In2Ga3TlSb6 (Pmm2) by PET-OMat-S (machine-learned potential) -> Voigt–Reuss–Hill shear modulus 19.85 GPa, E_Hill 50.69 GPa
HfMoN2 (hafnium molybdenum nitride) (P-3m1) by PET-OMAD-S (machine-learned potential) -> Voigt–Reuss–Hill shear modulus 153.3 GPa, E_Hill 389.7 GPa, C11 419.3 GPa, C12 147.2 GPa, C13 226.3 GPa, C33 594.0 GPa
B2 NiGa (Pm-3m) by PET-OMAD-S (machine-learned potential) -> Voigt–Reuss–Hill shear modulus 28.45 GPa, E_Hill 80.35 GPa, C11 155.9 GPa, C12 151.1 GPa, C44 83.48 GPa, Poisson's ratio from the Hill-averaged bulk and shear moduli 0.412
MgGeN2 (R-3m) by PBEsol -> Voigt–Reuss–Hill shear modulus 152.4 GPa, E_Hill 363.8 GPa, C11 454.2 GPa, C12 114.2 GPa, C13 54.00 GPa
ordered CuI0.75Br0.25 (P-43m) by PET-OMAD-S (machine-learned potential) -> Voigt–Reuss–Hill shear modulus 15.36 GPa, E_Hill 41.73 GPa, highest Γ-point phonon frequency of the simulation cell 158.2 cm⁻¹, excess enthalpy over a mechanical mixture of F-43m CuBr and F-43m CuI 5.976 meV per atom, Poisson's ratio from the Hill-averaged bulk and shear moduli 0.359, polycrystalline longitudinal sound velocity 3.443 km s⁻¹
antifluorite Li2S by LDA -> Voigt–Reuss–Hill shear modulus 36.33 GPa, E_Hill 86.35 GPa, C11 92.38 GPa, C12 23.07 GPa, C44 37.50 GPa, highest Γ-point phonon frequency of the simulation cell 520.4 cm⁻¹
B1 NaF by PBE -> Voigt–Reuss–Hill shear modulus 29.50 GPa, E_Hill 72.64 GPa, C11 91.52 GPa, C12 21.85 GPa, C44 26.39 GPa, highest Γ-point phonon frequency of the simulation cell 274.6 cm⁻¹ [observed: shear modulus = 31 GPa (cubic, polycrystal, 293 K), Young's modulus = 77 GPa (polycrystal, 298 K), C11 = 97 GPa, C12 = 24.59 GPa (single crystal, 300 K), C44 = 28.22 GPa (NaCl type, single crystal, 300 K, adiabatic)]
wurtzite SiC, at 10 GPa by PBEsol -> Voigt–Reuss–Hill shear modulus 190.8 GPa, E_Hill 460.1 GPa, C11 554.0 GPa, C12 146.9 GPa, C13 85.92 GPa [observed: SiC (phase not stated) at ambient pressure: shear modulus = 170 GPa (ceramic, sintered plate, average of nine points, ultrasonic pulse-echo); SiC (α (hexagonal), P63mc) at ambient pressure: Young's modulus = 440 GPa]